Y₅Pt₂In₄ (Pbam); r2SCAN; K0: 76 GPa
Cu₃Co(OH)₆Cl₂ (P2₁); r2SCAN+U shifted to the HSE06 gap; absorption threshold for vertical transitions at α = 1 μm⁻¹: 3.55 eV; calculated optical absorption onset relative to Eg: 0.02 eV; absorption threshold for vertical transitions at α = 10 μm⁻¹: 3.85 eV; α_direct at λ = 589 nm: 0.00 per μm; maximum theoretical PV efficiency for a 0.5-micrometer-thick absorber (direct absorption only): 1.1 %
RbNpCl2F6 (Immm); r2SCAN+rVV10; total magnetic moment per atom: 0.2 μ_B/atom
Mg₂AgInSe₄ (I-42m), pressure: 2 GPa; PBEsol; lowest q = 0 optical phonon frequency ν_opt (minus sign if imaginary): 34.34 cm^-1
NiGe (001)/Ba₂HfS₄ (001) contact; r2SCAN+rVV10 with HSE06 band edges (remark: this method failed a lab check: a barrier's change between two metals on one substrate); Schottky barrier Φn: -0.25 eV; Schottky barrier Φp: 1.88 eV
Mg₄PdCu (I422); PET-OMat-S (machine-learned potential); heat of formation: -0.3 eV per atom
Y₆Ga₂CN (P4/mmm), superlattice with 2/2 periodicity; r2SCAN; average volume per atom: 22 Å3/atom
ScNiAs₂ (P4/nmm); r2SCAN; worst-axis ρ0λ: 20.7 ×10⁻¹⁶ Ω m²
Ca3N2 (Ia-3), at 600 K; r2SCAN; phonon frequency at which cumulative κ_lat reaches 90% of the total: 155 cm^-1
BaSeSO6 (R3), -0.8% biaxial strain in the (0001) plane; HSE06+D3; lowest q = 0 optical phonon frequency ν_opt (minus sign if imaginary): 53.20 cm^-1
Ba₂La₃Si₇ (P-62m); r2SCAN; barium electric field gradient (Vzz): -1.17 ×10²¹ V/m²; asymmetry parameter of the electric field gradient at Ba: 0.00; unsigned quadrupole coupling constant (QCC) of Ba: 6.66 MHz; position of the highest-frequency peak in the barium NQR spectrum: 3.33 MHz; lanthanum electric field gradient (Vzz): -2.01 ×10²¹ V/m²; asymmetry parameter of the electric field gradient at La: 0.43
ScHfZn6 (Amm2); r2SCAN; L* (CIELAB colour): 79; a*: 0.00; b*: 6; CIELAB chroma: 6
LiGaCl₃ (Pnma); HSE06; calculated VBM–CBM gap: 5.1 eV
Co₂FeGa (Fm-3m), double counting: fixed, kelvin: 600; PBEsol+DMFT at 600 K with a fixed double counting, paramagnetic; band gap of the paramagnetic state from DMFT: 0.0 eV; long-lived local magnetic moment (DMFT): 2.60 μ_B; DMFT instantaneous local magnetic moment: 2.8 μ_B [experiment: Co2FeGa (Fm-3m): band gap 0 eV (metallic, no gap)]
Fe₅CuAl₆ (Cmmm); r2SCAN; free-carrier plasma frequency: 2.21 eV; r.m.s. Fermi speed: 2.89 ×10⁵ m/s; ρ·λ: 32.0 ×10⁻¹⁶ Ω m²; smallest principal plasma frequency: 2.07 eV; largest intraband plasma frequency: 2.36 eV; best-axis ρλ: 25.9 ×10⁻¹⁶ Ω m²
CeSiBO5 (P31); HSE06; optical dielectric constant: 3.19; refractive index n: 1.79; Δn: 0.012; R (below Eg): 0.079; electronic polarizability αe: 9.15 Å³ per formula unit